Simulation summary

| Formula | Space group | Case | Functional | Result | expt. |
|---|---|---|---|---|---|
| Ba2CmO4 | Pbam | - | r²SCAN | electron occupation of the 2p subshell per oxygen atom 5.0; centre of gravity of the occupied O 2p states with respect to the top of the valence band -2.24 eV | - |
| AgBa3Sr6 | P2_1/m | - | r²SCAN | magnetization M 0.0 μ_B/atom | - |
| AgLa4Pd12 | Im-3m | - | r²SCAN | electron occupation of the 5d subshell per lanthanum atom 2.0; normalized first moment of the occupied La 5d projected density of states about EF -2.99 eV; electron occupation of the 4f subshell per lanthanum atom 0.2; normalized first moment of the occupied La 4f projected density of states about EF -2.51 eV; electron occupation of the 4d subshell per palladium atom 9.3; normalized first moment of the occupied Pd 4d projected density of states about EF -2.88 eV | - |
| Sr3Al2O6 | I4/mmm | holes | r2SCAN + SOC | thermoelectric power at 300 K and a carrier density of 1e+18 cm⁻³ 555 μV K⁻¹; thermoelectric power at 300 K and a carrier density of 1e+19 cm⁻³ 357 μV K⁻¹; thermoelectric power at 300 K and a carrier density of 1e+20 cm⁻³ 166 μV K⁻¹; thermoelectric power at 300 K and a carrier density of 1e+21 cm⁻³ 49 μV K⁻¹ | - |
| F2MnO2Zn | Cmmm | - | r²SCAN | magnetization M 0.5 μ_B/atom | - |
| GaTaO4 (gallium tantalate) | C2/m | constrained to the InTaO4 lattice | DD-PBE0 | theoretical energy band gap 5.7 eV | unstrained GaTaO4 (P2/c): band gap = 4.61 eV (powder, diffuse reflectance) |
| Zr6IrZn | R-3 | - | r²SCAN | interband ε2 at 3 eV 13; interband ε2 at 5 eV 9.5 | - |
| InSnSb | P3m1 | - | PBEsol + SOC | superconducting gap parameter Δ 0.27 meV; relative width of the superconducting gap distribution 34 %; superconducting London penetration depth 40 nm; superconducting coherence length 500 nm; γ (with electron-phonon mass enhancement) 4.5 mJ/(K² mol of formula units); N_↑(EF) + N_↓(EF) 0.38 per eV per atom | - |